At the DFT (PBE) level, Gd3Mg5Ag (P-62m) shows a ρ of 4.92 g/cc, an atomization energy per atom of 2.45 eV/atom and a N(EF) of 0.98 per eV per atom.

At the DFT (PBE) level, GdRh5 (P6/mmm) shows an enthalpy of formation of -0.29 eV/atom.

According to optB88-vdW, epsilon-InSe (P-6m2) has a volume per atom of 30.8 Å³/atom.

At the DFT (PBEsol) level, Mg2Ti2C (P-3m1) shows a 300 K nanowire resistivity for a square cross section 8 nm on a side of 25.3 μΩ cm.

According to DFT-LDA, NiHg (Pm-3m) (compare: mixture) has a V_LDA of 14.25 Å³/atom and a LDA-calculated formation enthalpy ΔHf at 0 K of 0.094 eV/atom. In the lab, NiHg (P4/mmm) shows a volume of 13.99 Å³/atom (diffraction).

According to DFT (PBEsol), CaMg2N2 (P-3m1) (-0.8% biaxial strain in the (0001) plane) has a Hill shear modulus of 78.82 GPa, a Young's modulus E in the Hill approximation of 191.6 GPa, an elastic stiffness c11 of 231.6 GPa, an elastic stiffness c12 of 73.41 GPa and an elastic stiffness c13 of 59.01 GPa.

According to MACE-MPA-0 (machine-learned potential), rutile stannic oxide (P42/mnm) has a volume per atom of 12.5 Å³/atom. Measurements on it find a volume of 11.91 Å³/atom (diffraction).

At the r2SCAN meta-GGA level, Zr3Pt (Pm-3n) shows a ρ of 9.66 g/cc, a formation energy with respect to competing phases of 20 meV atom⁻¹, an atomization energy per atom of 6.29 eV/atom and a N(EF) of 1.21 per eV per atom.

At the r2SCAN+rVV10 level, TiSI (Pmmn) (remark: the magnetic order is undecided) shows a maximum magnetic moment on an individual atom of 0.29 Bohr magnetons and a spin polarization ratio at the Fermi energy (absolute value) of 0.0 %.

At the SevenNet-0 (machine-learned potential) level, LiO3Br (R3m) shows a compression modulus of 17 GPa.

At the DFT (PBE) level, PbMgSeTe (P3m1) (remark: without LO-TO splitting) shows a highest optical phonon frequency at Γ of 257 cm⁻¹.

According to vdW-DF-cx, Cs2HI3Cl2 (C2/m) has an enthalpy of formation of -1.09 eV/atom.

At the DFT (PBEsol) level, ordered Hf1.5Zr1.5N2 (C2/m) (uniaxial strain ∥ [001]: +3%) shows a computed band gap Eg of 0.00 eV.

At the HSEsol level, cubic caesium antimonide (Fm-3m) shows a computed minimum direct band gap of 1.69 eV, a computed band gap including spin-orbit coupling of 1.31 eV, a ρ of 4.67 g/cc and a formation energy with respect to competing phases of 9 meV atom⁻¹. As measured, Cs3Sb (Fm-3m) has a band gap of 1.6 eV (DO3) and a density of 4.4 g/cm³ (cubic). As measured, Cs3Sb (alloy, Fd-3m) has a band gap of 1.6 eV (300 K).

According to MACE-MPA-0 (machine-learned potential), Ta2HfC3 (I4/mmm) has a min. optical phonon freq. at Γ (imag. as negative) of 125.6 cm⁻¹.

According to r2SCAN+rVV10, Ba(NH2)I (Pnma) has a volume per atom of 22.3 Å³/atom.

At the r2SCAN meta-GGA level, Y2CuAgSb4 (I-42m) (spin-restricted) shows an enthalpy of formation of -0.59 eV/atom.

At the r2SCAN+rVV10 level, BaLaTl2 (Fm-3m) shows a computed band gap Eg of 0.00 eV.

At the r2SCAN meta-GGA level, CaSiN (P4/nmm) shows a magnetization M of 0.00 Bohr magnetons per atom.

According to r2SCAN meta-GGA, GdPtZn2 (I4/mmm) has a magnetization M of 0.00 Bohr magnetons per atom.

At the DFT (PBEsol) level, an α-gallia(0001) slab (4.5 Å thin film) shows a computed min. direct gap of 2.504 eV. Measurements on bulk Ga2O3 (corundum, R-3c) find a smallest direct gap of 5.32 eV.

According to r2SCAN+rVV10, Li3In2I5 (C2/m) has a ρ of 4.46 g/cc, a formation energy with respect to competing phases of 31 meV atom⁻¹ and an atomization energy per atom of 2.74 eV/atom.

At the DFT (PBE) level, Tl6SbI3 (Fm-3m) shows a volume per atom of 58.4 Å³/atom.

According to r2SCAN+rVV10, Ba2PI (R-3m) has an enthalpy of formation of -1.71 eV/atom.

According to r2SCAN meta-GGA, Ti3WAl2C2 (P3m1) has a min. optical phonon freq. at Γ (imag. as negative) of 87.95 cm⁻¹.

According to PBEsol+DMFT at 600 K, pseudobrookite iron(III) titanate (double counting: following, kelvin: 600) has a magnetic-ion share of the DOS at whichever edge of that gap has the smaller share of 2 %.

At the r2SCAN meta-GGA level, CuNbF6 (P312) shows a volume per atom of 13.3 Å³/atom.

According to DFT (PBE), GdIr2Sn (Fm-3m) has a ρ of 14.43 g/cc, a formation energy with respect to competing phases of 267 meV atom⁻¹, an atomization energy per atom of 5.77 eV/atom and a N(EF) of 0.90 per eV per atom.

At the r2SCAN+rVV10 level, CaPb3Br8 (R-3m) shows a ρ of 5.24 g/cc, a formation energy with respect to competing phases of 33 meV atom⁻¹ and an atomization energy per atom of 3.28 eV/atom.

According to r2SCAN meta-GGA, YAu3 (Pmmn) has a volume per atom of 19.8 Å³/atom.

At the PBE+D3(BJ) level, a 2D form of CdTeMoO6 (P-421m) (1 ML) shows an energy of cleavage of 0.53 J m⁻².

At the r2SCAN meta-GGA level, lanthanum tantalum oxynitride (C2) shows a magnetization M of 0.00 Bohr magnetons per atom.